Computed values

Q: What does HSE give for substitutional sodium on the lithium site (site 2 of 2) in cesium lithium gallium oxide (Cs2Li3GaO4) (Ibam) (1 in every 12 substituted)?
A: The calculated widest DOS gap near the Fermi level EF is 5.379 eV and the calculated HOMO-LUMO gap is 5.379 eV.

Task: estimate the HSE result for ordered RbCd0.5Zn0.5F3 (Fm-3m).
Answer: calculated widest DOS gap near the Fermi level EF 5.601 eV and calculated HOMO-LUMO gap 5.601 eV

Task: estimate the OFR2 result for neutral antisite scandium on the yttrium sublattice (site 1 of 2) in ordered YSc0.5Al0.5N2 (I-4) (40-atom host supercell).
Answer: calculated widest DOS gap near the Fermi level EF 2.270 eV and calculated HOMO-LUMO gap 2.270 eV

Task: estimate the r²SCAN result for substitutional chlorine on the selenium site in magnesium copper gallium selenide (Mg2CuGaSe4) (I-42m) (1 in every 20 substituted).
Answer: calculated widest DOS gap near the Fermi level EF 0.620 eV and calculated HOMO-LUMO gap 0.376 eV

Q: What does DFT-LDA give for a neutral chlorine-site vacancy (site 2 of 3) in Mo2TlO2Cl7 (Pmmn) (24-atom host supercell)?
A: The calculated widest DOS gap near the Fermi level EF is 0.989 eV and the calculated HOMO-LUMO gap is 0.000 eV.

Task: estimate the HSE result for lanthanum yttrium nitride (LaY5N6) (C2/m).
Answer: calculated widest DOS gap near the Fermi level EF 1.042 eV and calculated HOMO-LUMO gap 1.042 eV

Task: estimate the BLYP result for ordered CuGa0.5Al0.5O2 (Imm2).
Answer: calculated widest DOS gap near the Fermi level EF 1.606 eV and calculated HOMO-LUMO gap 1.606 eV
When CuGa0.5Al0.5O2 (alloy, R-3m) is measured, the band gap is 2.84 eV (optical absorption).

Task: estimate the vdW-DF-cx result for strontium aluminum niobate (Fm-3m).
Answer: calculated widest DOS gap near the Fermi level EF 2.946 eV and calculated HOMO-LUMO gap 2.946 eV